Simulation summary

compound; symmetry; system; functional; remark; result; measured
Zn₂Si₂SbAs₃; C2, no. 5; -; AMSET without the carriers' screening of phonons (r2SCAN's bands fitted to HSE06's, with spin-orbit coupling); -; "p-type carrier mobility at 600 K computed with AMSET 173 cm² V⁻¹ s⁻¹; (S²σ)_max for hole doping (AMSET, T = 600 K) 38.0 μW/(cm K²); thermoelectric power from AMSET for 10¹⁹ holes/cm³ at 600 K 349 uV/K; p-type zT_max at 600 K for an assumed κ_lat 1.10; AMSET-calculated p-type mobility at 600 K along the axis with the second-highest mobility 166 cm² V⁻¹ s⁻¹; inverse hole lifetime due to polar phonons in the impurity-free crystal at 600 K 21.1 per ps"; -
Ir₄YLaSi₄; P4/mmm, no. 123; -; r²SCAN; -; "avg. Bader vol. (La) 19.7 Å^3; avg. Bader vol. (Y) 14.4 Å^3; avg. Bader vol. (Ir) 21.6 Å^3; avg. Bader vol. (Si) 12.4 Å^3"; -
C₇H₇NO₄; Pna2₁, no. 33; -; r2SCAN+rVV10; -; "occupation n_2p per N atom 1.9; N 2p-band center vs. VBM (occupied states) -7.96 eV"; -
indium gallium zinc oxide; P2/m, no. 10; gallium vacancy defect, an ordered alloy; PBE0; "the host may rearrange around v_Ga(0); v_Ga can rearrange into a lower defect"; metastable (1-/0) acceptor level above the valence band 2.24 eV; -
CuFeN; P4/nmm, no. 129; at 8 GPa; PBEsol; -; cell volume per atom 9 Å³ per atom; -
Ba4SrPd2; Ima2; -; r²SCAN; -; cell volume per atom 45 Å³ per atom; -
BaP2O6; P-31m; -; HSE06; -; electron effective mass 0.62 m_e; -
YIr₂O₆; P3̄1m, no. 162; -; HISS; -; highest spin moment of any atom 0.834 μ_B; -
C₁₄H₁₉NO₃; P2₁, no. 4; -; r2SCAN+rVV10 shifted to the HSE06 gap; -; "direct absorption onset at α = 1 μm⁻¹ 5.62 eV; calculated E_onset − Eg 0.02 eV; direct absorption onset at α = 10 μm⁻¹ 5.62 eV; direct optical absorption coefficient α at λ = 589 nm 0.00 per μm; ideal solar conversion efficiency of a 0.5 micron thick PV cell without phonon-assisted absorption 0.0 %"; -
C22H32CdN12O10; P-1; -; r2SCAN+rVV10; -; first-neighbor distance r(Cd–O) 2.23 Å; -
SmCoGe; Pnma; -; r²SCAN; -; "antiferromagnetic ordering temperature in the absence of 4f moments 320 K; mean-field ordering temperature excluding 4f moments 428 K; Weiss constant θ without 4f-electron moments -265 K; bandwidth of spin-wave excitations 291 meV; maximum magnon velocity 76 km/s"; -
strontium orthogermanate; P2₁/m, no. 11; (010) surface, 14.6 Å film; AM05; doubtful: it includes the strain energy of another functional's geometry; E_surf 0.6 J/m^2; -
Ag₂VO₆As; P1̄, no. 2; vanadium vacancy defect; r2SCAN with HSE06 band edges; -; "(3-/1-) transition level above the valence band 2.00 eV; (3-/1-) transition level below the conduction band 0.91 eV; (4-/3-) transition level above the valence band 2.04 eV; (4-/3-) transition level below the conduction band 0.87 eV"; -
VO2; Pca21; -; r2SCAN+U; -; incompressibility 234 GPa; VO2 (monoclinic M1, P21/c): bulk modulus = 194 GPa (single crystal, 300 K, single-crystal XRD equation of state)
six-layer hexagonal barium ruthenium trioxide; -; -; r²SCAN; -; "avg. Bader vol. (Ba) 21.5 Å^3; avg. Bader vol. (Ru) 10.4 Å^3; avg. Bader vol. (O) 11.8 Å^3"; -
PtPd₉La₃B₂; P3̄m1, no. 164; -; r²SCAN; -; "lanthanum 5d density of states at the Fermi energy per eV per lanthanum atom 0.38; lanthanum 4f density of states at the Fermi energy per eV per lanthanum atom 0.043; palladium 4d density of states at the Fermi energy per eV per palladium atom 0.12; platinum 5d density of states at the Fermi energy per eV per platinum atom 0.31; boron 2p density of states at the Fermi energy per eV per boron atom 0.38"; -
ordered Ti₂Ga₀.₅Al₂.₅; P4/m, no. 83; -; r²SCAN; -; "elastic modulus c11 220 GPa; elastic modulus c12 64.1 GPa; elastic modulus c13 79.3 GPa; elastic modulus c33 193 GPa; elastic modulus c44 119 GPa; elastic modulus c66 74.4 GPa"; -
ordered In₁.₅Ga₀.₅O₃; Ia3̄, no. 206; chlorine incorporated on the oxygen sublattice; r2SCAN with HSE06 band edges; further charges may be stable; "(0/1+) donor level above the valence band 2.72 eV; (0/1+) donor level below the conduction band 0.02 eV"; -
TiRh4; I4/m; -; r²SCAN; -; cell volume per atom 14 Å³ per atom; -
BiScKCsTe₄; P2/m, no. 10; -; r²SCAN; -; "lowest q = 0 optical phonon frequency ν_opt (minus sign if imaginary) 36.09 1/cm; average ε∞ 8.422; mean long-wavelength refractive index 2.902"; -
ordered ZrI₁.₅Cl₁.₅; Amm2, no. 38; -; r2SCAN+rVV10 shifted to the HSE06 gap; -; "refractive index along the a axis at 589 nm 0.59; refractive index for 589 nm light polarised parallel to the b-axis 2.22; RI at 589 nm (along c) 2.16"; -
CuGePS; Pca21; -; r2SCANh; without LO-TO splitting; highest Γ-point phonon frequency 410 1/cm; -
SrMgAu2Sn; I-4m2; -; r²SCAN; -; average interband ε₂ between 800 and 2500 nm 26; -
MgB₇(011) [Imma] covered by Au(111) [Fm3̄m], fit 3; -; -; r2SCAN+rVV10 with HSE06 band edges; this method failed a lab check: a barrier's change between two metals on one substrate; "Schottky barrier to the conduction band 1.44 eV; Schottky barrier to the valence band 0.713 eV"; -